DFT results

When SrPb2AuO6 (Cmmm) is calculated with r²SCAN, from the optical spectrum, the plasma energy of the free electrons is 2.27 eV.
We ran r²SCAN+rVV10 on orthorhombic (HCl)(HI)2 (Cmc2_1) and found that its net magnetic moment is 0.00 μB/atom.
We ran r²SCANh on monoclinic ordered Mg0.6Cd0.4O (C2/m) and found that its calculated least direct gap is 3.80 eV, its density is 5.77 g/cm³ and its energy above competing phases is 91 meV/atom.
We ran r2SCAN meta-GGA on monoclinic TaO(PO4) (P2_1/c) and found that its formation energy is -2.79 eV/atom.
When orthorhombic K2CoMnO4 (C222_1) is calculated with r2SCAN meta-GGA, the largest atomic moment is 3.05 μB, the magnetisation is 0.00 T, the size of the spin polarisation at Fermi level is 100 % and the lead of parallel spins over the best other order is -220 meV per magnetic atom.
We ran DFT (PBE) on hexagonal CaF2 (P6_3/mmc) and found that its net magnetic moment is 0.00 μB/atom.
We ran r2SCAN meta-GGA on tetragonal K2TeI4 (P4/mmm) and found that its electronic permittivity is 3.99.
When monoclinic TiVS4 (C2/m) is calculated with r²SCAN+rVV10, the volume is 18.4 Å³/atom.
We ran HSE06 hybrid DFT on monoclinic LiUSiO5 (Cc) and found that its calculated least direct gap is 4.00 eV and its density is 5.32 g/cm³.
When monoclinic Si3O4NF (Cm) (temperature: 300) is calculated with r2SCAN meta-GGA, the lattice thermal conductivity in its best direction at 300 K by the Boltzmann equation in r2SCAN is 9.53 W/(m K), the lattice thermal conductivity in its worst direction at 300 K by the Boltzmann equation in r2SCAN is 7.08 W/(m K), the ratio of the best direction's lattice thermal conductivity to the worst's at 300 K by the Boltzmann equation in r2SCAN is 1.35, the mean lattice thermal conductivity with one isotope of each element at 300 K by the Boltzmann equation in r2SCAN is 8.46 W/(m K), the mean width of the phonons, as a share of their frequency, in r2SCAN at 300 K is 2.5 % and the share of the lattice thermal conductivity that is tunnelling between modes at 300 K by the Boltzmann equation in r2SCAN is 3 %.
When LiIrTe2 (P-3m1) is calculated with r2SCAN meta-GGA, the formation energy is -0.60 eV/atom.
We ran DFT-LDA on MoSeS (C2/m) (-2% biaxial strain in the (100) plane) (remark: doubtful) and found that its mean electron effective mass is 0.47 m_e.
We ran DFT (PBE) on B2 PdCu (Pm-3m) and found that its Poisson's ratio (Hill average) is 0.367.
When LiZnSb (F-43m) is calculated with HSE06+D3, the calculated band gap is 1.29 eV.
We ran r2SCAN meta-GGA on IrTaO4 (I41md) and found that its formation energy is -2.06 eV/atom.
We ran PET-OMAD-S (machine-learned potential) on Hf (Fm-3m) and found that its volume is 21.6 Å³/atom. In the lab, Hf (P63/mmc) shows a volume of 22.38 Å³/atom (diffraction).
When trigonal Li2ZrF6 is calculated with DFT (PBE), the calculated least direct gap is 6.83 eV.
We ran r²SCAN+rVV10 on orthorhombic Li6GeCN2 (Imm2) and found that its formation energy is -0.24 eV/atom.
When Zr3B4C (R-3m) is calculated with r2SCAN meta-GGA, the density is 6.21 g/cm³, the energy above competing phases is 30 meV/atom, the cohesive energy is 7.20 eV/atom and the states at Fermi level is 0.14 per eV per atom.
When W2PdB2 (Immm) is calculated with DFT (PBEsol), the volume is 11.2 Å³/atom.
We ran r²SCAN on the 3C polytype of SiC containing 10^16.5 B dopant atoms/cm³ after growth at 2200 °C with anion share 1 (remark: in holes, at the solubility limit) and found that its log10 of the doping limit per cm³ is 19.65.
When trigonal ordered Ga0.5Sc0.5N (P3m1) is calculated with PET-MAD-S 1.6 (machine-learned potential), the mean lattice thermal conductivity at 300 K is 48.99 W/(m K), the lattice thermal conductivity across the c axis at 300 K is 52.83 W/(m K), the lattice thermal conductivity along the c axis at 300 K is 41.30 W/(m K) and the mean lattice thermal conductivity at 300 K with a single isotope of each element is 50.37 W/(m K).
We ran HSE06 hybrid DFT on rhombohedral MnCl3 (R-3) and found that its calculated least direct gap is 1.20 eV and its density is 2.97 g/cm³.
We ran PET-OMAD-S (machine-learned potential) on cubic ordered Rb0.75K0.25Br (Pm-3m) and found that its transverse speed of sound in a polycrystal is 1.480 km/s and its elastic Debye temperature is 144.9 K.
We ran revPBE on tetragonal Ni2Si (I4/mmm) (cell parameters taken from Pt2Si) and found that its density of states within about 0.2 eV of the Fermi level is 0.650 states/eV per atom, its mean Fermi velocity is 4.711 10⁵ m/s and its largest spin moment on one atom is 0.000 μB.
We ran r²SCAN+U on tetragonal AlMoO(PO4)2 (P4/ncc) and found that its shear modulus is 35.2 GPa and its Young's modulus is 78 GPa.
When monoclinic BiTaO4 (P2_1/c) is calculated with r2SCAN meta-GGA, the density is 9.22 g/cm³ and the cohesive energy is 6.01 eV/atom. As measured, BiTaO4 (phase not stated) has a density of 9.149 g/cm³ (from XRD lattice parameters).
When orthorhombic BaAu2SnTe4 (I222) is calculated with r²SCAN+rVV10, the volume is 34.2 Å³/atom.
When cubic Li6O(PO4)Cl (F-43m) is calculated with r²SCAN+rVV10, the net magnetic moment is 0.00 μB/atom.
When TiP-type ZrAs is calculated with r²SCAN+rVV10, for the best-conducting or the mean polarisation, the energy of the lowest plasmon for the best-conducting or the mean polarisation is 18.78 eV.
We ran r2SCAN meta-GGA on orthorhombic NbRuIrSi (Cmc2_1) and found that its calculated band gap is 0.00 eV.
We ran r²SCAN+U on tetragonal Ba3MoTc2O9 (P4/mmm) and found that its density is 7.06 g/cm³, its energy above competing phases is 12 meV/atom and its states at Fermi level is 0.15 per eV per atom.